LiCrGe2O6 in P21/c by r²SCAN+D3 → spin moment of Cr 2.35 μB [measured: ordered moment = 2.33 μB (monoclinic pyroxene, low-temperature, powder, for Cr, neutron diffraction)]